{"formula": "antifluorite diberyllium carbide", "case": "C-site Si, defect formation energy minimized over growth conditions", "xc": "r2SCAN with HSE06 band edges", "E_form (EF at midgap) [eV]": 4.78}
{"formula": "CoO₆SrW", "sg": "C2", "xc": "r2SCAN+U", "shortest Co–O bond length [angstrom]": 1.85, "shortest W–O bond length [angstrom]": 1.90, "shortest Sr–O bond length [angstrom]": 2.53}
{"formula": "PtS₄Sn", "sg": "P2/m", "xc": "HSE06 + SOC", "intrinsic Seebeck coefficient along the direction of highest electrical conductivity at 900 K [uV/K]": 232, "thermoelectric power of the undoped crystal along its second-best conducting axis at 900 K [uV/K]": -277, "undoped Seebeck coefficient along the third-best conducting direction at 900 K [uV/K]": -731}
{"formula": "Ga2NP", "sg": "Pmm2", "xc": "HSE06", "calculated direct band gap [eV]": 0.235}
{"formula": "InP₃Si", "sg": "Pnma", "case": "P-site Se, 4c site at fractional coordinates (0.13, 0.25, 0.1), growth optimized for forming this defect", "xc": "r2SCAN with HSE06 band edges", "formation energy (charge +1, Fermi level at VBM) [eV]": 0.44, "formation energy (charge 0, Fermi level at VBM) [eV]": 0.93, "formation energy (charge -1, Fermi level at VBM) [eV]": 1.58}
{"formula": "Cs₃GaSe₃", "sg": "C2/m", "xc": "r2SCAN+rVV10", "hull distance [meV atom⁻¹]": 8, "cohesive energy (E_coh) [eV per atom]": 3.23, "mass per unit volume [g cm⁻³]": 4.40}
{"formula": "Ca₂Cl₆Sr", "sg": "P-31m", "xc": "r2SCAN + SOC", "valence-band spin splitting Δv [meV]": 0.00, "spin-splitting parameter α of the valence band [eV Å]": 0.00, "conduction band spin-splitting energy [meV]": 0.00, "conduction-band spin-splitting coefficient α [eV Å]": 0.00}
{"formula": "BaNiP₂Rh", "sg": "I-4m2", "xc": "AM05", "min. optical phonon freq. at Γ (imag. as negative) [cm^-1]": 93.64}
{"formula": "Bi₂Cu₂LaO₄S₂", "sg": "I4/mmm", "xc": "r2SCAN+rVV10", "elastic stiffness constant C11 [GPa]": 150, "elastic stiffness constant C12 [GPa]": 68.9, "elastic stiffness constant C13 [GPa]": 51.7, "elastic stiffness constant C33 [GPa]": 87.8, "elastic stiffness constant C44 [GPa]": 28.1, "elastic stiffness constant C66 [GPa]": 60.1}
{"formula": "FeOSSn", "sg": "P4/nmm", "xc": "r2SCAN", "shortest Fe–O bond length [angstrom]": 2.02, "shortest Sn–S bond length [angstrom]": 2.69}
{"formula": "BiScO3", "sg": "C2/m", "xc": "HSE06", "calculated minimum direct band gap [eV]": 4.01, "bandgap calculated with spin–orbit coupling (SOC) [eV]": 3.09, "calculated lowest direct energy gap with spin–orbit effects [eV]": 3.81}
{"formula": "CuHgO₆Se₂", "sg": "P2₁/c", "xc": "r2SCAN+D4", "ΔEf [eV per atom]": -0.8}
{"formula": "GeAsSe", "sg": "C2/m", "case": "at 600 K", "xc": "r2SCAN+rVV10", "median mean free path of heat-carrying phonons [nm]": 14, "median group velocity vg of the heat carriers [km s⁻¹]": 2.0, "median lifetime of heat-carrying phonons [ps]": 7.1}
{"formula": "F₁₂H₇Ir", "sg": "C2/m", "xc": "r2SCAN+rVV10", "shortest H–F bond length [angstrom]": 0.98, "shortest Ir–F bond length [angstrom]": 1.87}
{"formula": "lutetium orthoniobate (LuNbO₄)", "sg": "P2/c", "case": "(010)-oriented surface, outermost layer 2 O, subsurface Lu, from the bulk band edges", "xc": "HSE06", "surface electron affinity (EA) [eV]": 3.6}
{"formula": "Mo₂Pt₂W", "sg": "I4mm", "case": "keeping the WMo₂Co₂ lattice", "xc": "AM05", "electronic DOS in a window of about ±0.2 eV centered on the Fermi energy [states/eV per atom]": 0.531}
{"formula": "delta-WN", "sg": "P-6m2", "xc": "r2SCAN", "B0 [GPa]": 402, "observed": "bulk modulus = 383 GPa"}
{"formula": "ruthenium tetraoxide (RuO₄)", "sg": "C2/c", "case": "+2% equibiaxial strain in (001)", "xc": "BEEF-vdW", "remark": "doubtful", "hole effective mass (harmonic mean over directions) [m₀]": 4.742}
{"formula": "GaNi₂Ti", "sg": "P4/mmm", "xc": "PET-OMat-S (machine-learned potential)", "ΔEf [eV per atom]": -0.4, "observed": "GaNi2Ti (Fm-3m): formation enthalpy = -170 kJ/mol, or -0.4405 eV/atom (298 K, direct reaction calorimetry)"}
{"formula": "delafossite PtCoO₂ (01-12) on top of tetragonal AlInP₂ (100) [zincblende (110)]", "xc": "r2SCAN+rVV10", "smallest cross-interface atomic separation [angstrom]": 1.82, "interface dipole potential [eV]": 0.352}
{"formula": "Ca4O(PO4)2", "sg": "P21", "xc": "r2SCAN", "ΔE(VB1–VB2) [eV]": 0.00}
{"formula": "Tl5I5Br", "sg": "C2/m", "xc": "r2SCAN+rVV10", "plasma frequency ωp [eV]": 1.80, "rms Fermi velocity ⟨v_F²⟩^(1/2) [×10⁵ m/s]": 3.78, "interconnect figure of merit ρλ [×10⁻¹⁶ Ω m²]": 59.2, "lowest plasma frequency ωp [eV]": 0.91, "maximum Drude plasma frequency [eV]": 2.73, "ρ0λ along the best axis [×10⁻¹⁶ Ω m²]": 26.2}
{"formula": "C₅H₁₂ClN", "sg": "P2₁/c", "xc": "r2SCAN+rVV10", "Vzz at the N nucleus [×10²¹ V/m²]": -2.56, "asymmetry parameter η of the N EFG tensor": 0.35, "N quadrupolar coupling constant CQ (absolute value) [MHz]": 1.27, "highest-frequency N NQR line [MHz]": 1.06, "Vzz at the Cl nucleus [×10²¹ V/m²]": 4.18, "asymmetry parameter η of the Cl EFG tensor": 0.17}
{"formula": "Ba4Mn3AmO12", "sg": "R-3m", "xc": "HSE06", "largest unsigned sphere-projected magnetic moment among americium sites [μ_B]": 4.49, "largest unsigned sphere-projected magnetic moment among manganese sites [μ_B]": 2.60}
{"formula": "GaLa₂O₇Sb", "sg": "Imma", "case": "T = 600 K", "xc": "r2SCAN", "median mean free path of heat-carrying phonons [nm]": 7.2, "median group velocity vg of the heat carriers [km s⁻¹]": 3.0, "median lifetime of heat-carrying phonons [ps]": 2.0}
{"formula": "HfN", "sg": "P63/mmc", "xc": "PBEsol", "mean atomic volume [Å^3/atom]": 11, "observed": "HfN (Fm-3m): volume = 11.53 Å³/atom (diffraction)"}
{"formula": "Cu₂Pd₆Sb", "sg": "C2/m", "xc": "r2SCAN", "bandgap calculated with spin–orbit coupling (SOC) [eV]": 0.00}
{"formula": "AlGeTa₄", "sg": "P4/mcc", "xc": "r2SCAN", "per-atom electron population of the occupied Ge(4p) states": 3.0, "centroid of the occupied Ge 4p PDOS (EF = 0) [eV]": -4.52}
{"formula": "Ca₃GaP₃", "sg": "Cmce", "case": "T = 600 K", "xc": "r2SCAN", "κL [W m-1 K-1]": 1.6, "lattice thermal conductivity without isotope scattering [W m-1 K-1]": 1.6, "phonon thermal conductivity for a grain size of 100 nm [W m-1 K-1]": 1.2, "phononic thermal diffusivity [mm²/s]": 0.90, "isochoric volumetric heat capacity [MJ/(m³ K)]": 1.74, "heat-capacity-weighted anharmonic linewidth (% of frequency)": 4.7}
{"formula": "Ca₂Ru", "sg": "Fm-3m", "xc": "PBEsol", "elastic tensor component C44 [GPa]": 10.25, "Hill-averaged Poisson ratio": 0.318, "isotropic aggregate VP [km s⁻¹]": 4.109, "shear sound speed (polycrystalline) [km s⁻¹]": 2.124, "Debye temperature from elastic wave velocities [K]": 239.4}
{"formula": "La₆PSe₅", "sg": "C2/m", "xc": "r2SCAN+rVV10", "ΔEf [eV per atom]": -2.2}
{"formula": "ordered MgTa₀.₂₅Nb₀.₇₅N₂", "sg": "R-3m", "xc": "r2SCAN", "per-atom electron population of the occupied Ta(5d) states": 2.9, "centroid of the occupied Ta 5d PDOS (EF = 0) [eV]": -5.10, "per-atom electron population of the occupied Nb(4d) states": 3.2, "centroid of the occupied Nb 4d PDOS (EF = 0) [eV]": -4.58, "per-atom electron population of the occupied N(2p) states": 4.4, "centroid of the occupied N 2p PDOS (EF = 0) [eV]": -4.76}